DFT-r2SCAN predicts that zinc-blende silver fluoride has a V/N of 19.1 Å³ per atom. When AgF (Fm-3m) is measured, the volume is 14.89 Å³/atom (diffraction).
DFT-r2SCAN predicts that hexagonal lithium technetium nitride LiTcN2 [P63/mmc] has a formation energy per atom of -0.59 eV/atom.
HSEsol gives tetragonal barium tin sulfide Ba3SnS5 [I4/mcm] a calculated lowest direct bandgap of 2.71 eV, a calculated fundamental gap including spin–orbit effects of 2.72 eV, a density ρ of 4.61 g/cm³ and a decomposition energy (negative if stable) of 29 meV per atom.
AM05 gives W5Ti3 [R32] an electronic density of states near the Fermi level (within about 0.2 eV) of 1.098 states/eV per atom.
DFT (LDA) predicts that cubic lithium aluminum silicide LiAlSi [F-43m] (at 5 GPa) has a V/N of 15.5 Å³ per atom. Measurements on LiAlSi (F-43m) at ambient pressure find a volume of 17.38 Å³/atom (diffraction).
PBE+D3(BJ) gives trigonal ordered W0.5Mo0.5SSe [P3m1] a static dielectric constant of 13.3.
G0W0 from r²SCAN (with r²SCAN's spin-orbit coupling added) predicts that tetragonal ordered Rb0.2K0.8I0.8Br0.2 [I4/m] has a calculated min. direct gap (G0W0, incl. SOC) of 6.28 eV and a calculated direct QP gap minus fundamental QP gap (G_0W_0, SOC included) of 0.00 eV.
DFT-r2SCAN gives LaReO2N [Pnma] a V/N of 12.6 Å³ per atom.
r²SCAN+rVV10 gives RbK3Br4 [Pm-3m] a net spin moment of 0.00 Bohr magnetons per atom.
DFT-r2SCAN predicts that orthorhombic Zr-Ga compound Zr11Ga5 [Amm2] has a net spin moment of 0.05 Bohr magnetons per atom.
DFT-HSE06 gives rhombohedral AgCdN3O6 [R3] a calculated lowest direct bandgap of 4.43 eV.
DFT-r2SCAN gives trigonal calcium zinc phosphide CaZn2P2 [P-3m1] (uniaxial [0001] strain of -3%) an electron band mass of 0.32 m0.
PET-OMAD-S (machine-learned potential) predicts that wurtzite gallium phosphide [P63mc] has a bulk modulus K of 77 GPa. Experimentally, GaP (cubic, F-43m) has a bulk modulus of 89 GPa.
DFT-r2SCAN gives monoclinic neodymium palladium silver arsenide NdPdAg4As2 [P21/m] a density ρ of 9.00 g/cm³, a decomposition energy (negative if stable) of 55 meV per atom and a total density of states (TDOS) at EF of 0.36 per eV per atom.
PBE+D3(BJ) predicts that a substitutional vanadium impurity at the titanium site in trigonal titanium tin sulfide TiSnS4 [P3m1] (1 in every 4 substituted) has a unit-cell parameter a of 3.518 angstrom, a lattice parameter c of 11.45 angstrom, a mean dopant–neighbour distance over the 6 closest atoms of 2.414 angstrom and a change in cell volume per atom of -0.953 %.
r²SCAN+rVV10 predicts that Ba3Ca3GaBi2F [Amm2] has a density ρ of 5.08 g/cm³ and an energy of cohesion of 3.60 eV/atom.